DFT results

- FePd3 (space group R-3m, No. 166): r2SCAN with spin–orbit coupling spin magnetisation 0.82 T [experimental value: FePd3 (Pm-3m): net moment = 1.1 μB/atom (reduced to 0 K, by magnetic induction measurements)]
- ScCoIr2B (space group P4/mmm, No. 123): r2SCAN with spin–orbit coupling spin magnetisation 0.26 T
- Fe2Co2Pt3 (space group Cmmm, No. 65): r2SCAN with spin–orbit coupling spin magnetisation 1.43 T
- Cr2FeAl (space group F-43m, No. 216): r2SCAN with spin–orbit coupling spin magnetisation 0.23 T
- AgNiSnS4 (space group Imma, No. 74): r2SCAN with spin–orbit coupling spin magnetisation 0.08 T
- Fe3Pt (space group I4/mmm): r2SCAN with spin–orbit coupling spin magnetisation 2.06 T [experimental value: Fe3Pt (Cu3Au (L1_2) type, ordered, Pm-3m): saturation moment per atom = 2.2 μB (extrapolated to 0 K, magnetization)]
- V2RuB2 (space group P4/mbm, No. 127): r2SCAN with spin–orbit coupling spin magnetisation 0.13 T
- Rh2NiSb (space group P4/mmm, No. 123): r2SCAN with spin–orbit coupling spin magnetisation 0.18 T
- V3MoRh2 (space group Cmmm, No. 65): r2SCAN with spin–orbit coupling spin magnetisation 0.41 T
- Ti2Mn2RuIrSi2 (space group P-4m2, No. 115): r2SCAN with spin–orbit coupling spin magnetisation 0.11 T
- V6MnNi (space group P4/mmm, No. 123): r2SCAN with spin–orbit coupling spin magnetisation 0.07 T
- Fe4Ni5Pd2 (space group C2/m): r2SCAN with spin–orbit coupling spin magnetisation 1.43 T
- CaMnGe2O7 (space group C2, No. 5): r2SCAN with spin–orbit coupling spin magnetisation 0.27 T
- Fe5Ga (space group C2/m): r2SCAN with spin–orbit coupling spin magnetisation 2.05 T
- InVF6 (space group P-31c, No. 163): r2SCAN with spin–orbit coupling spin magnetisation 0.22 T
- EuMg(CO3)2 (space group R-3): r2SCAN with spin–orbit coupling spin magnetisation 0.71 T